DFT results

Task: estimate the r2SCAN meta-GGA result for CsAlH4 (No. 141).
Answer: atomic volume 19.0 A^3/atom

Task: estimate the r2SCAN meta-GGA result for K2CN2 (No. 186).
Answer: atomic volume 19.8 A^3/atom

Q: What does r2SCAN meta-GGA give for delafossite LaCuO2 (No. 166) (under 16 GPa pressure)?
A: The atomic volume is 16.1 A^3/atom.
Experimentally, LaCuO2 (R-3m) at ambient pressure has a volume of 18.10 Å³/atom (diffraction).

Task: estimate the HSE06 hybrid DFT result for LiSrSb (Pnma).
Answer: atomic volume 27.4 A^3/atom
As measured, it has a volume of 27.29 Å³/atom (diffraction).

Q: What does r2SCAN meta-GGA give for orthorhombic tridymite (SiO2) (C2221)?
A: The atomic volume is 15.0 A^3/atom.
As measured, it has a volume of 15.08 Å³/atom (diffraction).

Task: estimate the r2SCAN+U result for CeIr4Os3O12 (No. 2).
Answer: atomic volume 11.3 A^3/atom

Task: estimate the r2SCAN meta-GGA result for γ-GaSe (R3m).
Answer: atomic volume 25.7 A^3/atom
Experiment gives GaSe (P63/mmc) a volume of 24.13 Å³/atom (diffraction).

Q: What does r2SCAN meta-GGA give for LiNbSi2 (No. 139)?
A: The atomic volume is 13.7 A^3/atom.

Task: estimate the DFT (PBEsol) result for BaPb2P2 (No. 164).
Answer: atomic volume 29.5 A^3/atom

Q: What does r2SCAN+rVV10 give for Ta3VS6 (No. 182)?
A: The atomic volume is 17.4 A^3/atom.

Q: What does r2SCAN meta-GGA give for LuPt (Cmcm)?
A: The atomic volume is 20.8 A^3/atom.

Task: estimate the r2SCAN meta-GGA result for YbCu3Mn4O12 (No. 204).
Answer: atomic volume 9.4 A^3/atom